Computed values

C5H5CoN5O3 in P-1
functional: r²SCAN+rVV10
volume per atom: 9.5 Å³/atom
lab value: volume 9.97 Å³/atom (294 K, diffraction)